We ran HSE06 on NaCrO(PO4) (space group C2/c) and found that its calculated energy gap is 1.36 eV.

We ran HSE06 on RaCaScSbO₆ (space group #216) and found that its calculated energy gap is 5.39 eV.

When CdAsI (space group #11) is calculated with rMGGAC, the calculated energy gap is 0.00 eV.

We ran HSE12s on TaPt₂S₃Se₃ (space group #156) (-2.4% strain along [11̄00], no Poisson relaxation) and found that its calculated energy gap is 0.00 eV.

We ran HSE06 on geikielite (MgTiO3) (space group R-3) (-2.4% uniaxial strain along [1-100]) and found that its calculated energy gap is 5.26 eV. Experiment gives unstrained MgTiO3 (geikielite, R-3) a band gap of 3.7 eV.

When BiScMoO₆ (space group #163) is calculated with r2SCAN, the calculated energy gap is 1.05 eV.

We ran PBEsol on In₅Ga₃As₈ (space group #160) and found that its calculated energy gap is 0.00 eV.

We ran HSE06 on Na₅CuO₂S (space group #123) and found that its calculated energy gap is 3.14 eV.

We ran PBEsol+DMFT on Ru4Cu (space group I4/m) (+1.8% shear strain between [100] and [001]) and found that its calculated energy gap is 0.00 eV.

When the (1 0 0) CsAc₂F₇ surface (space group #65) (slab thickness = 11.6 Å) is calculated with HISS+SOC, the calculated energy gap is 8.09 eV.

We ran r2SCAN+rVV10 on Nb₂Po₄OCl₁₀ (space group #2) and found that its calculated energy gap is 0.74 eV.

We ran HSE06 on Cu3Au-type Ni₃Pt and found that its calculated energy gap is 0.00 eV.

We ran r2SCAN on TlAcO₃ (space group #11) and found that its calculated energy gap is 1.55 eV.

We ran HISS on La2MnIr3P4 (space group P-4m2) and found that its calculated energy gap is 0.00 eV.

When RbCuZrS₃ (space group #63) is calculated with rev-vdW-DF2, the calculated energy gap is 0.61 eV. As measured, it has a band gap of 1.44 eV (diffuse reflectance).

When Rb₃La₂PuO₆ (space group #12) is calculated with HSE06, the calculated energy gap is 2.38 eV.

When Cu2ZnSnS4 (space group I-42m) (+2.25% uniaxial strain along [110]) is calculated with HSE06, the calculated energy gap is 1.24 eV.

When KCdCO₃F (space group #187) is calculated with HSE06@PBE, the calculated energy gap is 3.76 eV. In experiments on KCdCO3F (P-6m2), the optical gap is 5.46 eV (powder, UV-vis diffuse reflectance).

We ran HSE06 on SrFeOsO₆ (space group #149) and found that its calculated energy gap is 0.74 eV.

We ran r2SCAN on Ti₂Mo₄In₃C₃ (space group #15) and found that its calculated energy gap is 0.00 eV.

When Sc2V4Si3C3 (space group C2/c) is calculated with r2SCAN, the calculated energy gap is 0.00 eV.

When Na₄CoTeO₆ (space group #13) is calculated with HSE06, the calculated energy gap is 3.37 eV.

When Hf₂ZrSSe₅ (space group #156) is calculated with HSE06+D3(BJ), the calculated energy gap is 0.77 eV.

When ZnPtO₃ (space group #148) is calculated with HSE06, the calculated energy gap is 3.31 eV.